{"formula": "Pa2Tl3NaTe6", "sg": "C2/m", "xc": "r2SCAN+rVV10", "electron effective mass m_e* along the c direction [mₑ]": 2.3, "effective mass of electrons along the crystallographic b axis [mₑ]": 2.6, "effective mass of electrons normal to the (100) plane [mₑ]": 8.7}
{"formula": "Zn5SSe2Te2", "sg": "I-4m2", "xc": "Stillinger-Weber (force field)", "bulk modulus [GPa]": 81}
{"formula": "BaSn3As3", "sg": "R-3", "xc": "r2SCAN+rVV10", "average interband contribution to Im(ε) in the 800–2500 nm range": 8.2}
{"formula": "RbSc(SeO3)(SeO4)", "sg": "R-3m", "xc": "r2SCAN meta-GGA", "formation energy relative to the convex hull [meV/atom]": 0.0, "E_coh [eV/atom]": 4.46, "density ρ [g/cm^3]": 3.62}
{"formula": "L10 CoPt", "sg": "P4/mmm", "case": "dilute As solute", "xc": "r2SCAN meta-GGA", "remark": "it replaces Co", "enthalpy of solution at saturation [eV]": 0.94, "ΔV on adding the solute [Å³ per solute atom]": 6.1}
{"formula": "AgBS2", "sg": "C2/c", "case": "(13-1) surface plane, outermost layer S, subsurface B, from the bulk band edges", "xc": "HSE06 hybrid DFT", "E_vac − E_CBM [eV]": 3.34}
{"formula": "gamma-gallium selenide", "case": "Ga monovacancy (V(Ga)), Wyckoff site 3a, x = 0, y = 0, z = 0.1", "xc": "r2SCAN+rVV10 with HSE06 band edges", "remark": "further charges may be stable", "acceptor ionization energy (0/-) [eV]": 0.06, "transition level ε(0/-) measured down from the CBM [eV]": 1.78, "transition level ε(-/2-) measured from the VBM [eV]": 1.47, "transition level ε(-/2-) measured down from the CBM [eV]": 0.37, "transition level ε(2-/3-) measured from the VBM [eV]": 1.59, "transition level ε(2-/3-) measured down from the CBM [eV]": 0.25}
{"formula": "Cu2SiSe3", "sg": "Cc", "case": "(13-3) surface plane, outermost layer Cu2SiSe3, subsurface Cu2SiSe3, from the bulk band edges", "xc": "r2SCAN meta-GGA", "E_vac − E_CBM [eV]": 4.53}
{"formula": "Ni3Ga2Al", "sg": "P4/mmm", "xc": "r2SCAN meta-GGA", "n(Ni 3d) per atom summed over filled states": 8.9, "normalized first moment of the occupied Ni 3d projected density of states about E_F [eV]": -2.27, "n(Ga 4s) per atom summed over filled states": 1.1, "normalized first moment of the occupied Ga 4s projected density of states about E_F [eV]": -7.90, "n(Ga 4p) per atom summed over filled states": 2.4, "normalized first moment of the occupied Ga 4p projected density of states about E_F [eV]": -4.78}
{"formula": "BeSO4·4H2O", "sg": "I-4c2", "xc": "r2SCAN+rVV10 shifted to the HSE06 gap", "photon energy hν at the 1 per micron onset of direct absorption [eV]": 8.90, "theoretical absorption onset relative to the band gap [eV]": 1.48, "photon energy hν at the 10 per micron onset of direct absorption [eV]": 9.56, "α at 589 nm (direct transitions only) [per μm]": 0.00, "ideal solar cell efficiency for a 0.5 μm thick absorber with direct absorption only [%]": 0.0}
{"formula": "CS14", "sg": "R-3m", "xc": "r2SCAN+rVV10", "first-neighbor distance r(C–S) [Å]": 1.55, "smallest sulfur–sulfur separation d_min [Å]": 2.06}
{"formula": "SnGa2Ni2", "sg": "P-3m1", "xc": "GGA-PBEsol", "bulk modulus [GPa]": 120}
{"formula": "tantalum phosphide (TaP)", "sg": "I41md", "expt.": "band gap = 0 eV (metallic, no gap)", "xc": "TPSS", "theoretical electronic band gap [eV]": 0.00}
{"formula": "CuCsSe", "sg": "P63/mmc", "xc": "r2SCANh", "theoretical direct band gap [eV]": 1.340}
{"formula": "Co2Hf4AsP", "sg": "Pm", "xc": "r2SCAN meta-GGA", "D(E_F) [per eV per atom]": 0.57}
{"formula": "RuB31N32", "sg": "Imm2", "xc": "r2SCAN+rVV10", "remark": "the magnetic order is undecided", "magnetization M [μB/atom]": 0.02}